DFT results

Task: estimate the r²SCAN result for tetragonal Pd2YB2C [I4/mmm].
Answer: energy above hull 64 meV/atom, cohesive energy 5.94 eV/atom, states at Fermi level 0.47 per eV per atom, unenhanced Sommerfeld coefficient 6.66 mJ/(mol K²) and density 7.33 g/cm³

Task: estimate the r²SCAN result for rhombohedral Ag2Ni15La2 [R-3m].
Answer: energy above hull 84 meV/atom, cohesive energy 4.45 eV/atom, states at Fermi level 1.08 per eV per atom, unenhanced Sommerfeld coefficient 48.3 mJ/(mol K²) and density 8.98 g/cm³

Q: What does r²SCAN give for tetragonal Zn4CoTi5 [P4/mmm]?
A: The energy above hull is 28 meV/atom, the cohesive energy is 3.67 eV/atom, the states at Fermi level is 0.43 per eV per atom, the unenhanced Sommerfeld coefficient is 10.2 mJ/(mol K²) and the density is 6.18 g/cm³.

Q: What does PBEsol give for B2 IrSc [Pm-3m]?
A: The mean linear thermal expansion coefficient at 300 K is 7.473 10⁻⁶/K, the mean Grüneisen parameter at 300 K is 1.745, the heat capacity at constant pressure at 300 K is 46.90 J/(mol K) and the entropy at 298.15 K is 63.36 J/(mol K).

Q: What does r²SCAN give for tetragonal Pd6NbSc [P4/mmm]?
A: The energy above hull is 12 meV/atom, the cohesive energy is 5.04 eV/atom, the states at Fermi level is 0.25 per eV per atom, the unenhanced Sommerfeld coefficient is 4.72 mJ/(mol K²) and the density is 10.44 g/cm³.

Task: estimate the PBEsol+DMFT result for rutile NbO2 [P42/mnm] (at 2.5 GPa).
Answer: electronic heat capacity coefficient γ 4.143 mJ/(mol K²)

Task: estimate the r2SCAN+rVV10 result for orthorhombic Ag2NaCl4 [Imma].
Answer: energy above hull 25 meV/atom, cohesive energy 2.86 eV/atom, states at Fermi level 0.50 per eV per atom, unenhanced Sommerfeld coefficient 8.19 mJ/(mol K²) and density 4.16 g/cm³

Task: estimate the r2SCAN, harmonic result for wurtzite AlN [P63mc].
Answer: ratio of the lowest phonon gap's upper edge to its lower (1 if there is no gap) by r2SCAN 1.07, zero-point energy by r2SCAN 98.9 meV per atom and vibrational entropy at 298 K by r2SCAN 19.8 J/(mol K)
When AlN (P63mc) is measured, the standard entropy is 20.2 J/(mol K) (298.15 K, evaluated compilation).

Q: What does PBEsol+DMFT give for orthorhombic CdPdMnTi [Pmmm]?
A: The electronic heat capacity coefficient γ is 45.32 mJ/(mol K²).

Task: estimate the r2SCAN+rVV10 result for La2Ge2Te [R-3m].
Answer: energy above hull 0.0 meV/atom, cohesive energy 5.07 eV/atom, states at Fermi level 0.41 per eV per atom, unenhanced Sommerfeld coefficient 4.85 mJ/(mol K²), density 6.56 g/cm³ and formation energy with spin-orbit coupling -1.251 eV/atom

Q: What does r²SCAN give for rhombohedral TaZrCN [R3m]?
A: The energy above hull is 84 meV/atom, the cohesive energy is 7.75 eV/atom, the states at Fermi level is 0.29 per eV per atom, the unenhanced Sommerfeld coefficient is 2.76 mJ/(mol K²), the density is 10.62 g/cm³ and the formation energy with spin-orbit coupling is -1.232 eV/atom.

Task: estimate the r2SCAN, harmonic result for η-Zn3Zr3O.
Answer: vibrational entropy at 298 K by r2SCAN 219.8 J/(mol K), highest phonon at Γ without the LO shift by r2SCAN 445 cm⁻¹, most imaginary phonon (negative, or 0 if there is none) by r2SCAN 0 cm⁻¹, lowest optical phonon at Γ (negative if imaginary) by r2SCAN 70 cm⁻¹, mean phonon frequency by r2SCAN 189 cm⁻¹ and zero-point energy by r2SCAN 35.1 meV per atom

Q: What does r2SCAN+U give for trigonal AlFeAg2O4 [P-3m1]?
A: The vibrational entropy (50 K) is 12.8 J/(mol K), the vibrational entropy (100 K) is 44.0 J/(mol K), the vibrational entropy (200 K) is 108.0 J/(mol K), the vibrational entropy (298 K) is 163.2 J/(mol K), the vibrational entropy (600 K) is 284.0 J/(mol K) and the vibrational entropy (1000 K) is 381.6 J/(mol K).

Task: estimate the r2SCAN+rVV10 result for SnPO3F [P21/c].
Answer: vibrational entropy (50 K) 16.2 J/(mol K), vibrational entropy (100 K) 43.8 J/(mol K), vibrational entropy (200 K) 91.8 J/(mol K), vibrational entropy (298 K) 129.6 J/(mol K), vibrational entropy (600 K) 212.4 J/(mol K) and vibrational entropy (1000 K) 283.2 J/(mol K)

Q: What does r²SCAN give for PmGd2N3 [P-3m1]?
A: The energy above hull is 5 meV/atom, the states at Fermi level is 0.02 per eV per atom, the unenhanced Sommerfeld coefficient is 0.30 mJ/(mol K²), the density is 8.79 g/cm³ and the net moment without the 4f moments of Pm is 14 μB per formula unit.

Task: estimate the r²SCAN result for hexagonal AlPdZr [P-62m].
Answer: energy above hull 0.0 meV/atom, cohesive energy 5.26 eV/atom, states at Fermi level 0.30 per eV per atom, unenhanced Sommerfeld coefficient 2.16 mJ/(mol K²) and density 7.03 g/cm³

Task: estimate the PBEsol result for orthorhombic ordered In0.5Ga0.5P0.5Sb0.5 [P222_1].
Answer: lowest optical phonon at the zone centre (negative if imaginary) 47.78 cm⁻¹, mean linear thermal expansion coefficient at 300 K 5.100 10⁻⁶/K, mean Grüneisen parameter at 300 K 0.612, heat capacity at constant pressure at 300 K 46.74 J/(mol K) and entropy at 298.15 K 72.40 J/(mol K)

Q: What does r²SCAN give for orthorhombic FeHfP [Pnma]?
A: The energy above hull is 19 meV/atom, the cohesive energy is 5.76 eV/atom, the states at Fermi level is 0.39 per eV per atom, the unenhanced Sommerfeld coefficient is 2.76 mJ/(mol K²), the density is 10.46 g/cm³ and the formation energy with spin-orbit coupling is -0.956 eV/atom.

Task: estimate the r²SCAN result for hexagonal Ta4CrS8 [P6_3/mmc].
Answer: energy above hull 0.0 meV/atom, cohesive energy 5.80 eV/atom, states at Fermi level 0.22 per eV per atom, unenhanced Sommerfeld coefficient 6.8 mJ/(mol K²), density 7.37 g/cm³ and formation energy with spin-orbit coupling -1.260 eV/atom

Task: estimate the r²SCAN result for hexagonal Re3Ba5O15Cl [P6_3cm].
Answer: isochoric heat capacity (50 K) 151 J/(mol K), isochoric heat capacity (100 K) 271 J/(mol K), isochoric heat capacity (200 K) 398 J/(mol K), isochoric heat capacity (298 K) 468 J/(mol K), isochoric heat capacity (600 K) 554 J/(mol K) and isochoric heat capacity (1000 K) 581 J/(mol K)

Q: What does r²SCAN give for orthorhombic Hg2AgBS4 [Pmn2_1]?
A: The isochoric heat capacity (50 K) is 69.6 J/(mol K), the isochoric heat capacity (100 K) is 108.8 J/(mol K), the isochoric heat capacity (200 K) is 154.4 J/(mol K), the isochoric heat capacity (298 K) is 174.4 J/(mol K), the isochoric heat capacity (600 K) is 192.0 J/(mol K) and the isochoric heat capacity (1000 K) is 196.8 J/(mol K).

Task: estimate the PBEsol+DMFT result for D019 GaFe3 (-1% (0001) biaxial strain).
Answer: electronic heat capacity coefficient γ 76.96 mJ/(mol K²)

Task: estimate the PBEsol+DMFT result for tetragonal V2Ca3O7 [I4/mmm].
Answer: electronic heat capacity coefficient γ 14.22 mJ/(mol K²)

Q: What does PBEsol+DMFT give for tetragonal Ni2PtWGe2 [P4mm]?
A: The electronic heat capacity coefficient γ is 8.478 mJ/(mol K²).

Q: What does r²SCAN give for monoclinic Zn2Ni2La3 [C2/m]?
A: The energy above hull is 11 meV/atom, the cohesive energy is 3.75 eV/atom, the states at Fermi level is 0.94 per eV per atom, the unenhanced Sommerfeld coefficient is 15.54 mJ/(mol K²) and the density is 6.69 g/cm³.

Q: What does r²SCAN give for TlSc3(BO3)4 [R32]?
A: The isochoric heat capacity (50 K) is 42 J/(mol K), the isochoric heat capacity (100 K) is 124 J/(mol K), the isochoric heat capacity (200 K) is 246 J/(mol K), the isochoric heat capacity (298 K) is 318 J/(mol K), the isochoric heat capacity (600 K) is 424 J/(mol K) and the isochoric heat capacity (1000 K) is 468 J/(mol K).

Q: What does r²SCAN give for orthorhombic In2PtSr5 [Pbam]?
A: The energy above hull is 56 meV/atom, the cohesive energy is 2.96 eV/atom, the states at Fermi level is 0.51 per eV per atom, the unenhanced Sommerfeld coefficient is 9.60 mJ/(mol K²), the density is 4.75 g/cm³ and the formation energy with spin-orbit coupling is -0.513 eV/atom.

Q: What does r²SCAN give for YAgSn [P4/nmm]?
A: The energy above hull is 39 meV/atom, the cohesive energy is 4.04 eV/atom, the states at Fermi level is 0.22 per eV per atom, the unenhanced Sommerfeld coefficient is 1.56 mJ/(mol K²), the density is 7.24 g/cm³ and the formation energy with spin-orbit coupling is -0.629 eV/atom.

Task: estimate the r²SCAN result for orthorhombic VKO3 [Pbcm].
Answer: vibrational entropy (50 K) 16.0 J/(mol K), vibrational entropy (100 K) 43.5 J/(mol K), vibrational entropy (200 K) 90.5 J/(mol K), vibrational entropy (298 K) 126.0 J/(mol K), vibrational entropy (600 K) 200.0 J/(mol K) and vibrational entropy (1000 K) 260.0 J/(mol K)

Q: What does PBEsol+DMFT give for rhombohedral CuLaO3 [R-3c] (-1.5% (10-10) biaxial strain)?
A: The electronic heat capacity coefficient γ is 3.550 mJ/(mol K²).

Q: What does r²SCAN give for tetragonal Mn12La [I-4m2]?
A: The energy above hull is 17 meV/atom, the cohesive energy is 3.28 eV/atom, the states at Fermi level is 0.48 per eV per atom, the unenhanced Sommerfeld coefficient is 14.7 mJ/(mol K²) and the density is 6.11 g/cm³.

Q: What does r²SCAN give for Ag3Au2Zn8 [R-3m]?
A: The energy above hull is 89 meV/atom, the cohesive energy is 2.13 eV/atom, the states at Fermi level is 0.25 per eV per atom, the unenhanced Sommerfeld coefficient is 7.5 mJ/(mol K²), the density is 9.90 g/cm³ and the formation energy with spin-orbit coupling is -0.040 eV/atom.